PBE run on Ba2GaH6(BH4) (R3m, no. 160) finished: volumetric mass density = 3.83 g cm⁻³, decomposition energy ΔE_d (compound minus competing phases) = 24 meV atom⁻¹, E_coh per atom = 2.85 eV/atom
r2SCAN run on Na3(CO3)F (R32, no. 155) finished: volumetric mass density = 2.62 g cm⁻³, decomposition energy ΔE_d (compound minus competing phases) = 88 meV atom⁻¹, E_coh per atom = 4.59 eV/atom
r2SCAN, from the Fermi surface run on LiBaGe2 (Pnma) finished: average plasma frequency = 2.29 eV
r2SCAN+rVV10, with polar phonons by Feynman's polaron run on ZnB2Se4 (I-4, no. 82) finished: m_p* (large electron polaron) = 0.288 mₑ
r2SCAN+rVV10 run on KMnSb2 (I4/mmm) finished: volumetric mass density = 4.62 g cm⁻³, decomposition energy ΔE_d (compound minus competing phases) = 58 meV atom⁻¹, E_coh per atom = 2.85 eV/atom, electronic density of states at the Fermi level N(E_F) = 0.36 per eV per atom
LDA run on Y2AlSnGe2 (yttrium aluminum tin germanide), (100) slab, about 10 Å thick (on the ordered crystal's own axes) finished: work function φ = 3.42 eV
PBEsol run on intermetallic Rh3Ag (P4/mmm, no. 123) (remark: without LO-TO splitting) finished: highest-frequency Γ mode without LO–TO splitting = 252 cm⁻¹
HSE06 run on SrGa2N2 (strontium gallium nitride) (R-3m, no. 166) finished: computed smallest direct gap = 1.79 eV, volumetric mass density = 5.91 g cm⁻³, decomposition energy ΔE_d (compound minus competing phases) = 136 meV atom⁻¹
WC run on InGa2As3 (indium gallium arsenide) (Imm2, no. 44), (010) surface plane, 6.2 Å film finished: surface EA = 4.87 eV
r2SCAN+rVV10 run on ScBC (Cmcm, no. 63) finished: volumetric mass density = 3.50 g cm⁻³, decomposition energy ΔE_d (compound minus competing phases) = 81 meV atom⁻¹, E_coh per atom = 6.72 eV/atom, electronic density of states at the Fermi level N(E_F) = 0.17 per eV per atom
r2SCAN run on fluorite-type cobalt disilicide, -1% uniaxial strain along [001] finished: V/N = 12.5 A^3/atom [experiment: unstrained CoSi2 (Fm-3m): volume = 12.87 Å³/atom (diffraction)]
r2SCAN run on Li3BiBrCl5 (P1, no. 1) finished: net magnetization = 0.00 μB per atom